Crystal & Symmetry & Case & Theory & Remark & Result & observed \\
\hline
Sc3In & Pm-3m & (211) surface & r²SCAN & - & surface energy σ 1.38 J/m^2 & - \\
TaN on InAlAs2(001) & - & - & r²SCAN with HSE06 band edges & this method failed a lab check: a barrier's change between two contacts on one III–V crystal; this method failed a lab check: a barrier's change between two nitrides or other such compounds on Si or Ge & electron injection barrier 0.858 eV; hole injection barrier 0.502 eV & - \\
CaS$_{3}$Sn$_{2}$ & P$\bar{3}$m1 & - & r²SCAN & - & median optical excitation energy 3.671 eV & - \\
BaO$_{3}$Zn$_{2}$ & Immm & - & r²SCAN & - & electron mass parallel to the c-axis 0.31 m_0; effective electron mass in the a direction 0.32 m_0; b-axis electron effective mass 0.38 m_0 & - \\
CaMgSi & F$\bar{4}$3m & - & r²SCAN & - & calculated energy band gap 0.90 eV & CaMgSi (Pnma): band gap 0.26 eV (photoemission) \\
Ba$_{5}$O$_{21}$Y$_{8}$Zn$_{4}$ & I4/m & - & r²SCAN shifted to the HSE06 gap & - & photon energy hν at the 1 per micron onset of direct absorption 5.45 eV; calculated onset–gap separation (E$_{onset}$ − E$_{gap}$) 0.55 eV; photon energy hν at the 10 per micron onset of direct absorption 5.98 eV; α$_{dir}$(589 nm) 0.00 per μm; ideal solar cell efficiency η (thickness L = 0.5 μm, direct absorption) 0.0 % & - \\
LaMg$_{3}$P$_{3}$ & P6$_{3}$/mmc & - & r²SCAN & - & effective mass of conduction electrons within the a–b plane 0.41 m_0; electron mass parallel to the c-axis 1.2 m_0 & - \\
C$_{10}$H$_{7}$ClN$_{4}$ & P$\bar{1}$ & - & HSE & - & calculated smallest valence-to-conduction band separation at the same k-point 3.98 eV; bandgap calculated with spin–orbit coupling (SOC) 3.98 eV & - \\
La$_{2}$O$_{9}$W$_{2}$ & P$\bar{1}$ & - & Boltzmann equation in r²SCAN & - & fraction of the phonon thermal conductivity carried by interband tunneling at 300 K (r2SCAN BTE) 25.81 %; κ$_{L}$,max/κ$_{L}$,min at 300 K (r2SCAN, BTE) 1.66; minimum over directions of the lattice thermal conductivity κ$_{l}$ at 300 K from r2SCAN Boltzmann transport 1.34 W/(m·K); mean fractional phonon linewidth ⟨Γ/ω⟩ at T = 300 K from r²SCAN 3.0 %; κ$_{l}$,avg (300 K, phonon BTE, r2SCAN) 1.80 W/(m·K) & - \\
IrNbRh$_{2}$ & P4/mmm & - & r²SCAN & - & bare plasma frequency ω$_{pl}$ 5.73 eV; rms band velocity at the Fermi level 6.58 ×10⁵ m/s; resistivity–mean free path product (ρλ) 10.4 ×10⁻¹⁶ Ω m²; minimum plasma frequency 5.65 eV; maximum plasma frequency 5.89 eV; ρ$_{0λ}$ along the best axis 9.92 ×10⁻¹⁶ Ω m² & - \\
CaF$_{5}$Ti & C2/c & - & r²SCAN+U & - & maximum phonon frequency 699 1/cm; highest zone-center longitudinal optical phonon frequency 699 1/cm; phonon band centre 272 1/cm; T$_{D}$ derived from the average phonon frequency 522 K; largest phonon band gap 0 1/cm; zero-point energy (ZPE) 50.6 meV atom⁻¹ & - \\
HfMg & Pmmn & - & r²SCAN & - & Hf 5d electron count per atom (filled states) 3.3; mean energy of the filled hafnium 5d states measured from the Fermi level -1.61 eV & - \\
SiH3I & Pmn21 & at 1.5 GPa & HSE06+D3 & - & calculated energy band gap 4.10 eV & - \\
CsTlSb & P-1 & - & r²SCAN+rVV10 & - & absorption cross section per particle volume (C$_{abs}$/V) for a small sphere immersed in water, 400 to 700 nm 7.5 μm²/μm³; absorption cross section per particle volume (C$_{abs}$/V) for a small sphere immersed in water, 700 to 1350 nm 3.5 μm²/μm³ & - \\
Nb & Im-3m & +0.75% uniaxial strain along [001] & BLYP & - & cell volume per atom 18.8 Å^3/atom & unstrained Nb (Im-3m): volume 18.56 Å³/atom (diffraction) \\
NaCaBiO3 & C2/c & - & r²SCAN & - & conduction-band effective mass normal to the (001) plane 0.52 m_0; b-axis electron effective mass 0.90 m_0; effective electron mass in the a direction 4.8 m_0 & - \\
GeIrSe & P21 & Br on Se's site, site 2a at 0.34 0.26 0.94 & r²SCAN with HSE06 band edges & - & (+1/0) donor level above the valence band 0.76 eV; (+1/0) donor level below the conduction band 0.59 eV; (0/−1) acceptor level above the valence band 0.90 eV; (0/−1) acceptor level below the conduction band 0.45 eV & - \\
AgS$_{4}$ScSn & Imma & at T = 600 K & r²SCAN & - & cutoff frequency for 50% of the phonon heat transport in 100 nm grains 41 1/cm; cutoff frequency for 90% of the phonon heat transport in 100 nm grains 204 1/cm & - \\
InMgS$_{4}$Y & Imma & - & r²SCAN & - & Y 4d electron count per atom (filled states) 1.7; In 5s electron count per atom (filled states) 0.9; centroid of the occupied In 5s PDOS (E$_{VBM}$ = 0) -6.24 eV; In 5p electron count per atom (filled states) 1.4; S 3p electron count per atom (filled states) 4.9; centroid of the occupied S 3p PDOS (E$_{VBM}$ = 0) -1.77 eV & - \\
LaScO3/KNb0.75Sb0.25O3 on LaScO3(001) & - & - & a dielectric-dependent hybrid with spin–orbit coupling & - & valence-band edge of LaScO$_{3}$ above that of KNb$_{0.75}$Sb$_{0.25}$O$_{3}$ 0.091 eV; calculated energy gap of LaScO$_{3}$ 6.168 eV; calculated energy gap of KNb$_{0.75}$Sb$_{0.25}$O$_{3}$ 3.056 eV & - \\
PScSeZr & R3m & - & r²SCAN & - & absorption cross section per particle volume (C$_{abs}$/V) for a small sphere immersed in water, 400 to 700 nm 18 μm²/μm³; absorption cross section per particle volume (C$_{abs}$/V) for a small sphere immersed in water, 700 to 1350 nm 7.7 μm²/μm³ & - \\
F$_{6}$LiW & Fm$\bar{3}$m & Cl dopant on a F site, 1 out of 24 & HSE & - & density of states within about 0.4 eV of the Fermi energy 0.352 states/eV per atom & - \\
Cs$_{2}$PuSe$_{3}$ & C2/c & - & r²SCAN+rVV10 & - & depth of the other spin channel's band edge below the valence band maximum 0.52 eV; CBM offset between the two spin channels 1.36 eV & - \\
LaZnB5O10 & P21/c & - & r²SCAN with spin–orbit coupling & - & valence-band spin splitting 0.00 meV; linear spin-splitting coefficient for holes 0.00 eV Å; spin splitting of the conduction band 0.00 meV; coefficient α of the linear-in-k spin splitting in the conduction band 0.00 eV Å & - \\
Ge & - & Ga migration by the interstitial mechanism, diamond-cubic, charge +1 & RPA+ on HSE06's orbitals & The program warned of gap_may_close & ΔE$_{m}$ for three-dimensional migration 1.15 eV & - \\
TaTe$_{6}$V$_{2}$ & C2/m & - & r²SCAN+rVV10 & - & electronic density of states at the Fermi level N(E$_{F}$) 0.28 per eV per atom & - \\
PrOI & P4/nmm & at 600 K & r²SCAN+rVV10 & - & median group speed of heat-carrying modes in the direction of best heat conduction 1.8 km/s; median lifetime of the phonons responsible for heat conduction along the easiest heat-flow direction 5.9 ps & - \\
CuSiSr$_{2}$ & R3m & - & r²SCAN & - & electrical resistivity of a square nanowire 8 nm wide at 300 K (r2SCAN, with any SOC correction) 37.3 micro-ohm cm; r2SCAN Drude scattering time τ of electrons at 300 K, including any SOC correction 14.8 fs; electrical resistivity due to phonon scattering at 77 K in the Ziman approximation, using r2SCAN with any correction for spin-orbit interaction 5.83 micro-ohm cm; r²SCAN intraband plasma frequency with spin-orbit coupling correction, if any 3.00 eV; phonon-limited temperature coefficient of resistivity α (300 K) 0.365 % per K; ratio of worst-direction to best-direction resistivity in r2SCAN, after any SOC correction 31.92 & - \\
Ag$_{2}$PbS$_{4}$Zn & I$\bar{4}$ & - & DFT-LDA & doubtful: differences from other cells or methods may come from unequal k-meshes, smearings or other settings & minimum optical phonon frequency ω$_{min}$ at the Γ point (imaginary modes negative) 33.94 1/cm & - \\
InSc$_{3}$Se & P2$_{1}$/m & - & r²SCAN & - & shear modulus of elasticity 35.9 GPa; modulus of elasticity 92.5 GPa; Poisson ratio 0.29; mass density 4.92 g/cm3; modulus of hydrostatic compression 72.4 GPa; Ranganathan–Ostoja-Starzewski anisotropy index 0.90 & - \\
FeHf$_{3}$Ru$_{2}$ & P4/mmm & - & r²SCAN & - & largest spin magnetic moment in an atom-centered sphere 1.15 Bohr magnetons & - \\
VP(10$\bar{1}$0) (P6$_{3}$/mmc) on top of ErAs(100) (Fm$\bar{3}$m) & - & - & r²SCAN+rVV10 & - & W$_{sep}$ 1.04 J/m^2; shortest interatomic distance across the interface 2.33 angstrom; work function of VP minus that of ErAs 0.74 eV & - \\